{"formula": "orthorhombic yttrium gallium aluminum arsenide YGaAlAs3", "sg": "C222_1, orthorhombic", "xc": "HSE06 hybrid DFT", "theoretical band gap [eV]": 1.73}
{"formula": "tetragonal zirconium tungsten oxide ZrW4O12", "sg": "I4/mmm, tetragonal", "case": "(110)-oriented surface", "xc": "r²SCAN+rVV10", "surface energy [J/m2]": 1.63}
{"formula": "Rn", "sg": "P63/mmc", "xc": "PET-MAD-S 1.6+D3(BJ) (machine-learned potential)", "shear modulus (Hill average) [GPa]": 0.95, "Young's modulus (Hill average) [GPa]": 2.62, "energy relative to the fcc structure [meV/atom]": -2.61, "Poisson's ratio (Hill average)": 0.377}
{"formula": "monoclinic potassium lithium hafnium selenide K2Li2HfSe4", "sg": "C2/m, monoclinic", "xc": "r2SCAN meta-GGA", "hole mass (along b) [m_e]": 0.30, "hole mass (at 2° from a) [m_e]": 1.5, "hole mass (at 2° from the normal to the ab plane) [m_e]": 39}
{"formula": "monoclinic barium lanthanum protactinium oxide Ba2LaPaO6", "sg": "P2_1/c, monoclinic", "xc": "r2SCAN meta-GGA", "mean on site force constant (Ba) [N/m]": 91, "mean on site force constant (La) [N/m]": 190, "mean on site force constant (Pa) [N/m]": 466, "mean on site force constant (O) [N/m]": 113}
{"formula": "LaRh2B2O", "sg": "I4/mmm", "xc": "vdW-DF3-opt1", "volume [Å³/atom]": 12.6}
{"formula": "amorphous AlBCaOx (Al:B:Ca = 80:13:7)", "xc": "r²SCAN+rVV10", "remark": "a learned potential made the glass", "density [g/cm³]": 3.010, "Young's modulus [GPa]": 126.374, "mean coordination of the cations": 4.510, "mean bond length [Å]": 1.827, "formation energy [eV/atom]": -3.144}
{"formula": "Fm-3m Al(100) on Pm-3m Na3OCl(100)", "xc": "r²SCAN+rVV10", "shortest distance across [Å]": 1.81, "interface dipole [eV]": 2.87}
{"formula": "tetragonal intermetallic Cu2Al3", "sg": "I4/mmm, tetragonal", "xc": "DFT (PBEsol)", "lowest optical phonon at the zone centre (negative if imaginary) [cm⁻¹]": 74.88}
{"formula": "cubic potassium thioantimonite (K3SbS3)", "sg": "P2_13, cubic", "xc": "r²SCAN+rVV10", "rms displacement along one axis at 0 K (K) [Å]": 0.066, "rms displacement along one axis at 0 K (Sb) [Å]": 0.045, "rms displacement along one axis at 0 K (S) [Å]": 0.062}
{"formula": "monoclinic C14H19NO5S", "sg": "P2_1, monoclinic", "xc": "r²SCAN+rVV10", "electrons per atom (filled shells, C 2p)": 2.8, "band centre from the valence band top (filled shells, C 2p) [eV]": -4.38, "electrons per atom (filled shells, H 1s)": 0.7, "band centre from the valence band top (filled shells, H 1s) [eV]": -4.72, "electrons per atom (filled shells, O 2p)": 4.6, "band centre from the valence band top (filled shells, O 2p) [eV]": -3.91}
{"formula": "monoclinic sodium indium chromium bromide Na3In3CrBr8", "sg": "C2/m, monoclinic", "xc": "r²SCAN+U+rVV10", "electron effective mass [m_e]": 3.10}
{"formula": "orthorhombic intermetallic SrNi2Sn", "sg": "Pmma, orthorhombic", "xc": "r2SCAN meta-GGA", "colour CIELAB (L*)": 78, "colour CIELAB (a*)": 2, "colour CIELAB (b*)": 3, "colour CIELAB (C*)": 4}
{"formula": "tetragonal silver zinc indium sulfide AgZn2InS4", "sg": "I-4, tetragonal", "case": "point defect V_S^0", "xc": "r²SCAN+rVV10", "change of the net moment by a vacancy [μB]": 0.00}
{"formula": "triclinic C12H17BO4S", "sg": "P-1, triclinic", "xc": "HSE06 hybrid DFT", "theoretical least direct gap [eV]": 4.45, "theoretical band gap with spin-orbit coupling [eV]": 4.43}
{"formula": "hexagonal intermetallic ZrAgSn", "sg": "P6_3mc, hexagonal", "xc": "r2SCAN meta-GGA", "electrons per atom (filled shells, Zr 4d)": 3.2, "band centre from the Fermi level (filled shells, Zr 4d) [eV]": -2.14, "electrons per atom (filled shells, Ag 4d)": 9.7, "band centre from the Fermi level (filled shells, Ag 4d) [eV]": -5.85, "electrons per atom (filled shells, Sn 5s)": 1.4, "band centre from the Fermi level (filled shells, Sn 5s) [eV]": -8.44}
{"formula": "orthorhombic intermetallic V2Ni5Ru", "sg": "Pbam, orthorhombic", "xc": "r2SCAN meta-GGA", "unscreened plasma energy of free electrons [eV]": 2.44, "least unscreened plasma energy over polarisations [eV]": 2.34, "lowest plasmon [eV]": 11.34, "plasmonic quality −ε1/ε2 at 633 nm": 0.17, "sunlight absorbed by an opaque piece [%]": 32, "daylight through a 10 nm film [%]": 9}
{"formula": "CaAs2O6", "sg": "P-31m", "xc": "r²SCAN+rVV10", "bulk modulus [GPa]": 138}
{"formula": "tetragonal titanium iron germanide TiFeGe2", "sg": "P4/nmm, tetragonal", "xc": "r2SCAN meta-GGA", "magnetic moment [μB/atom]": 0.00}
{"formula": "Cs2NaVO4", "sg": "P21/m", "xc": "r2SCAN meta-GGA", "volume [Å³/atom]": 19.3, "experiment": "volume = 20.14 Å³/atom (diffraction)"}
{"formula": "tetragonal strontium palladium phosphide SrPdP", "sg": "I4_1md, tetragonal", "case": "point defect Cl_P, substitution level 1/10", "xc": "r2SCAN meta-GGA", "density of states within about 0.4 eV of the Fermi level [states/eV per atom]": 0.398}
{"formula": "monoclinic silver tin lead bromide Ag2SnPbBr6", "sg": "Cm, monoclinic", "case": "+1% (001) biaxial strain", "xc": "SevenNet-0 (machine-learned potential)", "volume [Å³/atom]": 38.8}
{"formula": "tetragonal In2AsSe", "sg": "P4/mmm, tetragonal", "xc": "r²SCAN with the coupling to phonons", "Sommerfeld coefficient γ in r2SCAN, with any correction for spin-orbit coupling [mJ/(mol K²)]": 2.80}
{"formula": "Sc8Hf2Zr", "sg": "C2/m", "xc": "r2SCAN meta-GGA", "states at Fermi level with spin-orbit coupling [per eV per atom]": 1.15, "cohesive energy with spin-orbit coupling [eV/atom]": 4.44}
{"formula": "orthorhombic In3Al2AsSb4", "sg": "Imm2, orthorhombic", "xc": "DFT (PBEsol)", "median energy of the optical transitions [eV]": 3.066}
{"formula": "double perovskite Ca3ReO6", "xc": "PBEsol+U", "strongest infrared line [cm-1]": 535, "strongest infrared line's intensity [km/mol]": 1149, "total infrared intensity [km/mol]": 10397, "highest polar longitudinal frequency [cm-1]": 727}
{"formula": "cubic intermetallic Cu4SnPb7", "sg": "P-43m, cubic", "xc": "DFT (PBEsol)", "remark": "doubtful", "density of states within about 0.4 eV of the Fermi level [states/eV per atom]": 0.577}
{"formula": "CoPdAs", "sg": "F-43m", "case": "on the lattice of RuPdAs", "xc": "r2SCAN meta-GGA", "remark": "doubtful: the cells may be in different spin or electronic states, so their differences needn't come from the stated change", "lowest optical phonon at the zone centre (negative if imaginary) [cm⁻¹]": 162.7}
{"formula": "cubic barium bismuth nickel oxide Ba2BiNiO6", "sg": "Fm-3m, cubic", "xc": "r²SCAN+U", "sizes of spin moments (with spin-orbit coupling, Ni) [μB]": 1.34, "net spin moment (with spin-orbit coupling) [μB per formula unit]": 1.00}
{"formula": "monoclinic zirconia", "case": "Mg_Zr–Hf_Zr center", "xc": "HSE06 hybrid DFT", "remark": "the host may rearrange around Hf_Zr–Mg_Zr(+1); the host may rearrange around Mg_Zr(+1)", "binding energy (positive if they attract) (Hf_Zr(0) + Mg_Zr(+1) → Hf_Zr–Mg_Zr(+1)) [eV]": 0.00}
{"formula": "tetragonal intermetallic Lu2Pd2Pb", "sg": "P4/mbm, tetragonal", "xc": "r2SCAN meta-GGA", "formation energy [eV/atom]": -0.86}
{"formula": "tetragonal palladium tin arsenide Pd6SnAs", "sg": "P4/mmm, tetragonal", "xc": "r2SCAN meta-GGA", "absorption of a small sphere in water (400 to 700 nm) [μm²/μm³]": 12, "absorption of a small sphere in water (700 to 1350 nm) [μm²/μm³]": 3.2}